First-principles data

[harmonic phonons (PBEsol, with r2SCAN's Born charges)] CaMg3Se4 (P3m1): PBEsol first phonon gap edge ratio (upper/lower, 1 if gapless) = 1.2, phonon zero-point energy (ZPE) with the PBEsol functional = 32.1 meV atom⁻¹, PBEsol vibrational entropy S_vib at 298 K = 280.0 J/(mol K), harmonic Cv(298 K) from PBEsol = 185.6 J/(mol K)
[a learned potential, quasi-harmonic to first order, at constant pressure, on a structure that the potential relaxed and DFT didn't] CaAgSb (Pnma): constant-pressure heat capacity at 300 K from a machine-learning potential = 74.7 J/(mol K)
[a learned potential, quasi-harmonic to first order, at constant pressure, on a structure that the potential relaxed and DFT didn't] Ga3HHf5 (P63/mcm): constant-pressure heat capacity at 300 K from a machine-learning potential = 214.2 J/(mol K)
[PBEsol, harmonic, at constant volume] NiAs-type barium oxide (BaO) (P63/mmc): harmonic Cv(298 K) from PBEsol = 46.4 J/(mol K) [experiment: BaO (Fm-3m): heat capacity = 47.78 J/(mol K)]
[GGA-PBEsol] AlB2-type ZrB2 (P6/mmm): lowest q = 0 optical phonon frequency ν_opt (minus sign if imaginary) = 461.9 1/cm, mean linear expansion coefficient α at 300 K = 4.673 ppm/°C, in-plane (⊥ c) coefficient of linear thermal expansion at 300 K = 4.154 ppm/°C, linear expansion coefficient α∥c at 300 K = 5.710 ppm/°C, average Grüneisen parameter at 300 K = 1.334, isobaric heat capacity at 300 K = 48.21 J/(mol K) [experiment: linear thermal expansion coefficient = 5.9 10⁻⁶/K (300 to 1300 K), linear thermal expansion coefficient = 6.8 10⁻⁶/K (hexagonal, in the basal plane, 298 to 1273 K), linear thermal expansion coefficient = 5.9 10⁻⁶/K (along c, 300 K, high-temperature X-ray powder diffraction), heat capacity = 48.064 J/(mol K) (298 K)]
[PBEsol, harmonic, at constant volume] C3PdSr2 (P3m1): harmonic Cv(298 K) from PBEsol = 102.0 J/(mol K)
[PBEsol, quasi-harmonic to first order, at constant pressure, with the electrons' part, if any] ErMg2 (P63/mmc): PBEsol specific heat at constant pressure at 300 K = 74.7 J/(mol K)
[GGA-PBEsol] LaPbSn2 (P4/mmm): mean linear expansion coefficient α at 300 K = 17.34 ppm/°C, average Grüneisen parameter at 300 K = 2.052, isobaric heat capacity at 300 K = 103.16 J/(mol K), entropy at 298.15 K = 200.12 J/(mol K)
[PBEsol, harmonic] Mg2N4SiTh (I-42m): PBEsol first phonon gap edge ratio (upper/lower, 1 if gapless) = 1.05, phonon zero-point energy (ZPE) with the PBEsol functional = 75.5 meV atom⁻¹, PBEsol vibrational entropy S_vib at 298 K = 140.8 J/(mol K)
[GGA-PBEsol] AlCl3 (R-3c): lowest q = 0 optical phonon frequency ν_opt (minus sign if imaginary) = 116.8 1/cm, mean linear expansion coefficient α at 300 K = 18.85 ppm/°C, in-plane (⊥ c) coefficient of linear thermal expansion at 300 K = 20.28 ppm/°C, linear expansion coefficient α∥c at 300 K = 15.99 ppm/°C, average Grüneisen parameter at 300 K = 1.211, isobaric heat capacity at 300 K = 92.20 J/(mol K) [experiment: AlCl3 (C2/m): heat capacity = 89.1 J/(mol K) (298 K)]
[DFT-LDA] B2 ruthenium aluminide (RuAl) (Pm-3m): mean linear expansion coefficient α at 300 K = 7.589 ppm/°C, average Grüneisen parameter at 300 K = 1.848, isobaric heat capacity at 300 K = 45.64 J/(mol K), entropy at 298.15 K = 50.18 J/(mol K)
[r2SCAN, quasi-harmonic to first order, at constant pressure, with the electrons' part, if any] B4DyW (Pbam): heat capacity at constant pressure at 300 K (r2SCAN) = 99.6 J/(mol K)
[r2SCAN, harmonic] CoCuHf2Sn2 (P-4m2), element: Sn: r2SCAN ratio of the top to the bottom of the first phonon gap (1 if gapless) = 1.04, ZPVE (r²SCAN) = 29.8 meV atom⁻¹, S_vib(298 K, r2SCAN) = 202.8 J/(mol K), Sn phonon band center from r2SCAN = 151 1/cm, Sn-sublattice mean force constant at the r2SCAN level = 174 N/m, square root of the one-axis MSD of tin atoms at 0 K calculated with the r²SCAN functional = 0.0326 angstrom
[PBEsol, quasi-harmonic to first order, at constant pressure, with the electrons' part, if any] LaOs4Sb12 (Im-3): PBEsol specific heat at constant pressure at 300 K = 418 J/(mol K)
[PET-OMAD-S (machine-learned potential)] AlB2-type tantalum diboride (TaB2): mean linear expansion coefficient α at 300 K = 8.118 ppm/°C, average Grüneisen parameter at 300 K = 2.111, isobaric heat capacity at 300 K = 51.03 J/(mol K), entropy at 298.15 K = 48.75 J/(mol K) [experiment: linear thermal expansion coefficient = 8.2 10⁻⁶/K, heat capacity = 48.12 J/(mol K) (AlB2 type), standard entropy = 44.4 J/(mol K) (298 K)]
[self-consistent phonons (a learned potential corrected by PBEsol, on DFT's structure as the potential relaxed it when warm)] Sc2O2Se (P-3m1), temperature: 300: vibrational free energy at 300 K (SCPH, PBEsol-corrected ML potential) = 26.4 meV atom⁻¹, S_vib(300 K) from SCPH with a PBEsol-corrected MLIP = 106.5 J/(mol K), lowest dynamically stable temperature from SCPH with a PBEsol-corrected potential = 0.0 K
[PET-OMAD-S (machine-learned potential)] ZrRuSb (F-43m): lowest q = 0 optical phonon frequency ν_opt (minus sign if imaginary) = 155.8 1/cm, mean linear expansion coefficient α at 300 K = 8.122 ppm/°C, average Grüneisen parameter at 300 K = 1.640, isobaric heat capacity at 300 K = 72.90 J/(mol K), entropy at 298.15 K = 113.52 J/(mol K)
[PET-MAD, harmonic (on a structure that the potential relaxed and DFT didn't)] KGa3O5 (R32): ω_upper/ω_lower of the lowest phonon gap (MLIP, 1 if none) = 1.01, MLIP zero-point energy E_ZPE = 65.3 meV atom⁻¹, vibrational entropy at 298 K by a learned potential = 171.9 J/(mol K), harmonic heat capacity at 298 K by a learned potential = 173.7 J/(mol K)
[r2SCAN+rVV10, harmonic, at constant volume] RbSrCaCl5 (Ima2): isochoric heat capacity at 298 K from r2SCAN harmonic lattice dynamics = 191.2 J/(mol K)
[GGA-PBEsol] Lu (P63/mmc): lowest q = 0 optical phonon frequency ν_opt (minus sign if imaginary) = 71.96 1/cm, mean linear expansion coefficient α at 300 K = 8.592 ppm/°C, in-plane (⊥ c) coefficient of linear thermal expansion at 300 K = 5.658 ppm/°C, linear expansion coefficient α∥c at 300 K = 14.46 ppm/°C, average Grüneisen parameter at 300 K = 0.848, isobaric heat capacity at 300 K = 25.85 J/(mol K) [experiment: linear thermal expansion coefficient = 9.9 10⁻⁶/K (hcp, 298 K), linear thermal expansion coefficient = 4.8 10⁻⁶/K (in the basal plane, 295 K, CRC Handbook rare-earth table), linear thermal expansion coefficient = 20 10⁻⁶/K (A3 (hP2), single crystal, along c, 297 K), Grüneisen parameter = 1.15 (hcp), heat capacity = 26.2 J/(mol K) (hexagonal)]
[PBEsol, harmonic] AgBe2InTe4 (I-4): PBEsol ω_upper/ω_lower of the first phonon gap (1 if gapless) = 2.27, phonon zero-point energy (ZPE) with the PBEsol functional = 34.8 meV atom⁻¹, PBEsol vibrational entropy S_vib at 298 K = 293.6 J/(mol K), harmonic Cv(298 K) from PBEsol = 180.8 J/(mol K)
[PBEsol, harmonic] K2SiF6 (P-3m1): PBEsol first phonon gap edge ratio (upper/lower, 1 if gapless) = 1.18, phonon zero-point energy (ZPE) with the PBEsol functional = 56.5 meV atom⁻¹, PBEsol vibrational entropy S_vib at 298 K = 234.0 J/(mol K), harmonic Cv(298 K) from PBEsol = 180.9 J/(mol K) [experiment: K2SiF6 (Fm-3m): standard entropy = 226 J/(mol K) (298 K)]
[PET-OMAD-S (machine-learned potential)] H4KNa3 (Pm-3m) (remark: doubtful): mean linear expansion coefficient α at 300 K = 54.12 ppm/°C, average Grüneisen parameter at 300 K = 1.659, isobaric heat capacity at 300 K = 159.60 J/(mol K), entropy at 298.15 K = 188.56 J/(mol K)
[GGA-PBEsol] rock-salt magnesium sulfide (MgS) (Fm-3m): mean linear expansion coefficient α at 300 K = 14.95 ppm/°C, average Grüneisen parameter at 300 K = 1.649, isobaric heat capacity at 300 K = 45.98 J/(mol K), entropy at 298.15 K = 50.28 J/(mol K) [experiment: linear thermal expansion coefficient = 14.6 10⁻⁶/K (cubic), heat capacity = 45.6 J/(mol K) (298.15 K, evaluated compilation), standard entropy = 50.33 J/(mol K) (298.15 K)]
[PET-OMat, harmonic, on a structure that the potential relaxed and DFT didn't] Ba3CoI2O3 (P-6m2): ω_upper/ω_lower of the lowest phonon gap (MLIP, 1 if none) = 1.06, MLIP zero-point energy E_ZPE = 31.3 meV atom⁻¹, vibrational entropy at 298 K by a learned potential = 346.5 J/(mol K)
[PBEsol, quasi-harmonic to first order, at constant pressure, with the electrons' part, if any] LiLuO2 (Pnma): PBEsol specific heat at constant pressure at 300 K = 79.6 J/(mol K)
[self-consistent phonons (a learned potential corrected by PBEsol, on DFT's structure as the potential relaxed it when warm)] I2LiTl (I4/mcm), temperature: 300: S_vib(300 K) from SCPH with a PBEsol-corrected MLIP = 208.0 J/(mol K), lowest dynamically stable temperature from SCPH with a PBEsol-corrected potential = 0.0 K
[GGA-PBEsol] C15 LaNi2: lowest q = 0 optical phonon frequency ν_opt (minus sign if imaginary) = 104.0 1/cm, mean linear expansion coefficient α at 300 K = 14.34 ppm/°C, average Grüneisen parameter at 300 K = 1.948, isobaric heat capacity at 300 K = 75.15 J/(mol K), entropy at 298.15 K = 116.94 J/(mol K) [experiment: LaNi2 (phase not stated): heat capacity = 77.06 J/(mol K) (298.15 K), standard entropy = 121.95 J/(mol K) (298.15 K, heat capacity integration)]
[GGA-PBEsol] ThCr2Si2-type Co2LaSi2: lowest q = 0 optical phonon frequency ν_opt (minus sign if imaginary) = 155.7 1/cm, mean linear expansion coefficient α at 300 K = 8.755 ppm/°C, average Grüneisen parameter at 300 K = 1.411, isobaric heat capacity at 300 K = 114.35 J/(mol K), entropy at 298.15 K = 133.85 J/(mol K)
[GGA-PBEsol] B1 zirconium nitride (ZrN), at 10 GPa: mean linear expansion coefficient α at 300 K = 5.043 ppm/°C, average Grüneisen parameter at 300 K = 1.681, isobaric heat capacity at 300 K = 38.94 J/(mol K), entropy at 298.15 K = 35.62 J/(mol K) [experiment: ZrN (Fm-3m) at ambient pressure: linear thermal expansion coefficient = 7.24 10⁻⁶/K (293 to 1373 K, 4.4% porosity), heat capacity = 40.44 J/(mol K) (298.15 K); ZrN (cubic, Fm-3m) at ambient pressure: standard entropy = 38.9 J/(mol K) (298 K)]
[PBEsol, quasi-harmonic to first order, at constant pressure, with the electrons' part, if any] NdRh3B (Pm-3m): PBEsol specific heat at constant pressure at 300 K = 114.0 J/(mol K)
[GGA-PBEsol] wurtzite ZnO (P63mc): lowest q = 0 optical phonon frequency ν_opt (minus sign if imaginary) = 94.65 1/cm, mean linear expansion coefficient α at 300 K = 3.501 ppm/°C, average Grüneisen parameter at 300 K = 0.539, isobaric heat capacity at 300 K = 40.32 J/(mol K), entropy at 298.15 K = 45.24 J/(mol K) [experiment: linear thermal expansion coefficient = 4 10⁻⁶/K (hexagonal, single crystal, whisker), Grüneisen parameter = 0.64 (298 K), heat capacity = 40.2 J/(mol K) (hexagonal, single crystal), standard entropy = 43.9 J/(mol K) (wurtzite)]